Computed values

| Crystal | Space group | experimental value | Theory | Bulk modulus [GPa] |
|---|---|---|---|---|
| TmCu2Ge2 | No. 139 | - | r²SCAN | 115 |
| Ti4Pt4AlGe3 | P-43m | - | r²SCAN | 163 |
| SrMnAsF | P4/nmm | - | r²SCAN | 58 |
| Ti3Mo | No. 63 | - | r²SCAN | 139 |
| MoTaW4 | No. 65 | - | PET-OMAD-S (machine-learned potential) | 269 |
| Pd6ZnBi | P4/mmm | - | r²SCAN | 156 |
| LaRuIrP2 | I-4m2 | - | HSE06 | 139 |
| cubic CsPbBr3 | - | CsPbBr3 (orthorhombic perovskite, Pnma): bulk modulus = 17.5 GPa (300 K, high-pressure synchrotron powder XRD) | r2SCAN+rVV10 | 23 |
| Nd5NSe4 | P21/m | - | r²SCAN | 78 |
| NbRhCu2Ni2 | No. 44 | - | PET-OMat-S (machine-learned potential) | 201 |
| Ba2Sr2Pd | No. 123 | - | PET-OMat-S (machine-learned potential) | 17 |
| MnAu5Al | No. 123 | - | r²SCAN | 129 |